Formula, Symmetry, System, Method, Remark, Result, experiment
rock-salt rubidium chloride, -, -, GGA-PBEsol, without LO-TO splitting, highest Γ-point phonon frequency 114 cm⁻¹, "RbCl (Fm-3m): highest zone-centre phonon 118 cm⁻¹ (film, far-infrared transmission)"
GePH₆F, -, atomically thin sheet, HSE06@PBE, doubtful, EA 2.67 eV, -
Bi₂LaCs₃, "Ibam, No. 72", -, HSE, -, computed band gap 0.98 eV, -
TlV₃O₁₂Se₂, "P6₃, No. 173", -, r2SCAN+rVV10, -, crystal density 4.82 g/cm³; energy relative to competing phases -16 meV/atom; cohesion energy 5.01 eV/atom, -
AlB2N2P, I-4m2, -, HSE06@PBE, -, computed band gap 1.92 eV, -
ordered Sc₀.₅Al₀.₅N, "R3̄m, No. 166", +3.38% shear strain between [0001] and [11-20], GGA-PBE, -, computed lowest direct band-gap energy E_dir 2.502 eV, -
NbOsSb, F-43m, -, PET-OMAD, -, temperature derivative of pressure at constant volume and 300 K from a machine-learned interatomic potential 3.40 MPa/K, -
CdCuNaS₂, "P3m1, No. 156", -, r²SCAN, -, net magnetic moment μ 0.00 Bohr magnetons per atom, -